When HgTe (F-43m) is measured, the volume is 33.50 Å³/atom (diffraction).
Q: What does B3LYP give for coloradoite (HgTe)?
A: The volume is 37.7 Å³/atom.

Q: What does HSE give for the (100) surface of Ag2Cu7 [C2/m] (5.2 Å thick layer)?
A: The calculated band gap E_g is 0.00 eV.

Task: estimate the r²SCAN result for Mo2CoB2 [Immm].
Answer: average phonon frequency of the Mo atoms 218 1/cm, average phonon frequency of the Co atoms 246 1/cm and average phonon frequency of the B atoms 548 1/cm

Task: estimate the r²SCAN+DMFT at 600 K result for LiNiO2 [C2/m].
Answer: magnetic-ion share of the DOS at whichever edge of that gap has the smaller share 0.00 %

Task: estimate the r²SCAN result for V2GaAl2 [C2/c] (remark: metallic, and in good metals electrons carry most of the heat).
Answer: K/μ 1.96, compressional wave velocity 6.04 km s⁻¹, transverse elastic wave velocity v_t 3.33 km s⁻¹, average sound speed v_avg 3.71 km s⁻¹, θ_Debye 451 K and κ_min 1.2 W m⁻¹ K⁻¹

Q: What does HSE give for Sn3C2Si3 [P3m1]?
A: The N(E) within ~0.2 eV of E_F is 0.270 states/eV per atom.

Task: estimate the r²SCAN result for TiIn [P4/mmm] (keeping the MnIn lattice).
Answer: N(E) within ~0.2 eV of E_F 0.744 states/eV per atom and mean magnitude of the group velocity on the Fermi surface 3.892 10⁵ m/s

Q: What does r²SCAN with HSE06 band edges give for a F_S center in cooperite (PtS)?
A: The unpaired electron number in the q = +1 state is 0.00 and the unpaired electron number in the q = 0 state is 1.

Task: estimate the r²SCAN result for Ba4PtGa4 [P42/nmc].
Answer: resistivity–mean free path product along the worst axis 222 ×10⁻¹⁶ Ω m²

Q: What does AM05 give for LaGaF6 [R-3] (remark: doubtful: the cell's symmetry or starting geometry may have kept it from a lower structure)?
A: The lowest ω_opt(Γ) (< 0 if imaginary) is -30.90 1/cm.

Task: estimate the r²SCAN+U and HSE06 result for Ni(BF4)F [C2/c].
Answer: ε(0) 3.9

Q: What does r²SCAN give for CrFeB2 [Amm2]?
A: The absorptive part ε_2 of the interband dielectric function averaged from 800 to 2500 nm is 30.

Task: estimate the r²SCAN shifted to the HSE06 gap result for Rb2NaPbF6 [I4/m].
Answer: calculated absorption onset relative to the band gap 0.26 eV, direct optical absorption onset E_onset at 10 μm⁻¹ 1.54 eV, coefficient of direct absorption for 589 nm light 0.00 per μm and ideal solar conversion efficiency of a 0.5 micron thick PV cell without phonon-assisted absorption 6.3 %

Task: estimate the r²SCAN result for Ca3Ga3Al2 [Cmcm].
Answer: orbital-resolved DOS at E_F for Ca 3d (eV⁻¹ per Ca atom) 0.23, orbital-resolved DOS at E_F for Ga 4s (eV⁻¹ per Ga atom) 0.025, orbital-resolved DOS at E_F for Ga 4p (eV⁻¹ per Ga atom) 0.31 and orbital-resolved DOS at E_F for Al 3p (eV⁻¹ per Al atom) 0.15

Task: estimate the r²SCAN+rVV10 shifted to the HSE06 gap result for GeAsP [P1].
Answer: n (λ = 589 nm, E at 18° to c) 4.28, 589 nm refractive index along an indicatrix axis inclined at 44° to a 4.64 and n(589 nm) at 44° from the b axis 4.88

Task: estimate the RPBE against the same mixture relaxed again result for TiSn2O4 [P42/mbc] (compare: mixture).
Answer: ΔE_RPBE vs. competing-phase mixture -37 meV atom⁻¹

Task: estimate the r²SCAN+SOC result for C19H18FNO [P21].
Answer: magnitude of the valence-band spin splitting 0.00 meV and conduction-band spin splitting 0.00 meV

Task: estimate the r²SCAN+rVV10 result for KBaHgBi [F-43m].
Answer: ΔE_hull 0.0 meV atom⁻¹, crystal binding energy relative to isolated atoms 2.37 eV per atom, theoretical density 6.74 g/cm³ and formation enthalpy with spin-orbit coupling -0.759 eV per atom

Task: estimate the r²SCAN result for Sr4RhSb [C2/c].
Answer: slope of ln(magnetic moment) vs. ln(volume) 0.05 and bulk modulus (K) 23.7 GPa

Task: estimate the LAK result for zircon-type ScPO4 [I41/amd].
Answer: heat of formation -3.18 eV per atom

Task: estimate the r²SCAN result for interstitial Cl at the WSi2(110)/Si(001) interface (1.12×10¹⁴ cm⁻²) (remark: another sort of site lies lower; an idealized interface; this method failed its lab check).
Answer: energy of an interstitial in bulk Si relative to the main interface site 2.73 eV, interstitial site energy at the interface, referenced to the main interface site 0.00 eV, E(Si site, 1st atomic layer of WSi2) − E(main interface site) -0.16 eV, E(interstitial in WSi2 bulk) − E(main interface site) 8.71 eV and relative energy (Si site in bulk-like WSi2 vs. main interface site) 4.43 eV

Q: What does r²SCAN give for Fe3S [I-4]?
A: The occupation n_3d per Fe atom is 6.8, the E_F-referenced center of mass of the occupied Fe 3d partial DOS is -3.03 eV, the occupation n_3p per S atom is 4.8 and the E_F-referenced center of mass of the occupied S 3p partial DOS is -6.80 eV.

Task: estimate the HSE06 with r²SCAN's spin-orbit shift result for a WSSe/MoTeSe heterobilayer.
Answer: calculated bandgap of the bottom layer 1.59 eV and calculated bandgap of the top layer 1.90 eV

Q: What does an estimate of Ce³⁺'s light (PBEsol ΔSCF and a learned potential's force constants) give for Ba3CaBe4(CN2)2N4 [P4/nbm] (site: Ba1)?
A: The estimated Stokes shift of the Ce³⁺ emission is 0.52 eV and the estimated FWHM of each of the two Ce³⁺ emission bands at 300 K is 295 meV.